Computed values

compound & space group & case & functional & computed energy gap [eV] & expt. \\
\hline
Ga2(CN2)3 & R-3c, no. 167 & - & HSE06 & 3.06 & - \\
KC4N3 & P-1 & - & HSE06 & 5.11 & - \\
zincblende ZnS & - & uniaxial strain ε = +1.5% along [111] & GW (G₀W₀@PBE) & 3.30 & unstrained ZnS (zinc blende, F-43m): band gap = 3.7 eV \\
ZrTiN2 (010) surface & C2/m, no. 12 & thickness t = 4.7 Å & GGA-PBEsol & 0.00 & - \\
Zn8S7Se & P3m1 & -0.75% biaxial strain in the (0001) plane & GGA-PBE & 1.49 & - \\
Lu2HgSe4 & P2/m & - & HSE06 & 1.36 & - \\
4H diamond (C) & P63/mmc & - & r2SCAN+D3(BJ) & 4.79 & C (diamond, Fd-3m): band gap = 5.5 eV (300 K) \\
CsCl-type MgPd (110) surface & Pm-3m, no. 221 & thickness t = 4.5 Å & GGA-PBEsol & 0.00 & - \\
Ag2SnF6 & P-31m, no. 162 & - & r²SCAN & 1.69 & - \\
zincblende GaP & F-43m, no. 216 & at a pressure of 1 GPa & HSE06@PBE & 2.25 & GaP (sphalerite, F-43m) at ambient pressure: band gap = 2.24 eV (298 K) \\
β-PbO2 & P42/mnm & at 6 GPa & r²SCAN & 0.00 & PbO2 (β, P42/mnm) at ambient pressure: optical gap = 1.7 eV \\
Tl3TaSe4 & I-43m & - & HSE06 with spin-orbit coupling & 2.35 & - \\
NaSbBr2Cl2 & Pm, no. 6 & - & PBE0@PBE & 3.27 & - \\
PTeCl & P63mc, no. 186 & - & r2SCAN+D4 & 1.15 & - \\
rock-salt BaO & Fm-3m & - & r²SCAN & 2.38 & band gap = 4.0 eV (rocksalt) \\
Ca2Pd2Zn & Immm, no. 71 & - & GGA-PBE & 0.00 & - \\
B1 MgS & - & at a pressure of 5 GPa & r2SCAN+D3(BJ) & 3.60 & - \\
P3N5 & Imm2 & - & HSE06 & 2.48 & P3N5 (amorphous): optical gap = 5.1 eV (film, approximate value) \\
RbGeS2 & C2/m, no. 12 & - & HSE06 & 2.69 & - \\
MgSb2O6 & P42/mnm, no. 136 & - & DD-r2SCANH with spin-orbit coupling & 4.49 & optical gap = 4.3 eV (powder, optical) \\
KTlCl2 & P4/mmm, no. 123 & - & HSE06 & 3.38 & - \\
Hg2AsCl & Pmma & - & HSE06 & 1.03 & - \\
MgZn2O3 & I4/mmm, no. 139 & uniaxial strain ε = -1.5% along [001] & MS2 & 1.70 & MgZn2O3 (alloy, P63mc): band gap = 3.99 eV (film, optical transmission) \\
Ba2H2Te & I4/mmm & - & HSE06 & 2.44 & - \\